Simulation summary

Q: What does the study of a defect (r²SCAN, against HSE06's band edges) give for an As_i center in Hf3Sr2O8 (space group C2/m)?
A: The ΔH_f of the defect at E_F = E_VBM + E_g/2 in its most favorable growth limit is 3.19 eV and the interstitial formation energy at mid-gap (elemental reference) is 3.19 eV.

Task: estimate the r2SCAN result for CoPt5Zn4 (space group P4/mmm).
Answer: Co local moment 2.24 Bohr magnetons

Task: estimate the r²SCAN with HSE06 band edges result for Mo2C deposited on InGaAs2(110) (remark: this method failed a lab check: a barrier's change between two contacts on one III–V crystal; this method failed a lab check: a barrier's change between two nitrides or other such compounds on Si or Ge).
Answer: n-type SBH -0.38 eV and p-type SBH 0.90 eV

Task: estimate the rev-vdW-DF2 result for W4La2SiGe3C2 (space group I4mm).
Answer: formation energy per atom -0.30 eV atom⁻¹

Task: estimate the r2SCAN result for RuTaP (space group Pnma).
Answer: plasma frequency 2.05 eV, Fermi velocity v_F (rms) 3.39 ×10⁵ m/s, ρλ 40.8 ×10⁻¹⁶ Ω m², ħω_p,min 1.58 eV, plasma frequency along the direction where it is highest 2.26 eV and resistivity–mean free path product along the best axis 32.2 ×10⁻¹⁶ Ω m²

Q: What does r2SCAN give for Au4Ti (space group I4/m)?
A: The 11 component of the elastic stiffness tensor in Voigt notation is 202 GPa, the 12 component of the elastic stiffness tensor in Voigt notation is 126 GPa, the 13 component of the elastic stiffness tensor in Voigt notation is 144 GPa, the 33 component of the elastic stiffness tensor in Voigt notation is 189 GPa, the 44 component of the elastic stiffness tensor in Voigt notation is 65.7 GPa and the 66 component of the elastic stiffness tensor in Voigt notation is 46.7 GPa.

Q: What does r²SCAN+rVV10 give for Heusler-type trimanganese silicide (remark: doubtful: the cells may be in different spin or electronic states, so their differences needn't come from the stated change)?
A: The DOS within ~0.4 eV of E_F is 0.591 states/eV per atom, the near-E_F spin polarization is -43.21 % and the highest spin moment of any atom is 1.649 Bohr magnetons.
In the lab, it shows an ordered moment of 0.19 μB (single crystal, for Mn, single-crystal neutron diffraction).

Task: estimate the r2SCAN result for SnZnPt6 (space group P4/mmm).
Answer: minimum Pt–Pt interatomic distance 2.75 Å, shortest Pt–Zn distance 2.75 Å and shortest Pt–Sn distance 2.80 Å

Q: What does r²SCAN+rVV10 give for TlRbTe5 (space group Cm)?
A: The V/N is 36.8 A^3/atom.

Q: What does r2SCAN give for NdPd2Ge2 (space group I4/mmm) (remark: metallic, and in good metals electrons carry most of the heat)?
A: The Pugh ratio (K/G) is 2.63, the longitudinal speed of sound is 4.51 km s⁻¹, the transverse wave speed c_T is 2.26 km s⁻¹, the average sound velocity is 2.54 km s⁻¹, the Debye temperature is 284 K and the lower limit of lattice thermal conductivity is 0.71 W m-1 K-1.

Q: What does r2SCAN give for the Hg5Gd(10-10) surface (space group P-62m)?
A: The surface energy γ is 0.50 J m-2.

Q: What does r2SCAN give for BiAu2Na4As (space group Amm2)?
A: The ΔE_hull is 11 meV/atom, the E_coh per atom is 2.55 eV atom⁻¹, the density is 6.49 g cm⁻³ and the heat of formation with spin-orbit effects included is -0.499 eV atom⁻¹.